| Crystal | Space group | Method | Formation energy [eV per atom] | observed |
|---|---|---|---|---|
| Gd2Au4O9 | P42/mnm | DFT (r2SCAN) | -1.34 | - |
| LaAlMoO6 | P312 | DFT (r2SCAN) | -2.94 | - |
| Ag2Cu2O3 | I4_1/amd | r2SCAN+U | -0.55 | - |
| CdZn4S4Se | I-4m2 | hybrid DFT (HSE06) | -0.90 | - |
| La10Ga3Bi3 | P-62m | DFT (r2SCAN) | -0.72 | - |
| RbCdMoF6 | Imma | r2SCAN+U | -2.74 | - |
| ordered Ga1.5Al0.5O3 | R3 | DFT (r2SCAN) | -2.37 | - |
| C2H7ClN4O4S | P-1 | rVV10 | -0.25 | - |
| Sc3Al3C | Fd-3m | DFT (r2SCAN) | -0.54 | - |
| K3Na4Si3(BF4)F18 | Imm2 | DFT (r2SCAN) | -3.35 | - |
| C12H16CaK2N12O16 | C2/m | r2SCAN+rVV10 | -0.95 | - |
| C15 NdIr2 | - | r2SCAN0 | -0.88 | formation enthalpy -202.8 kJ/mol, or -0.7006 eV/atom (powder, direct synthesis calorimetry) |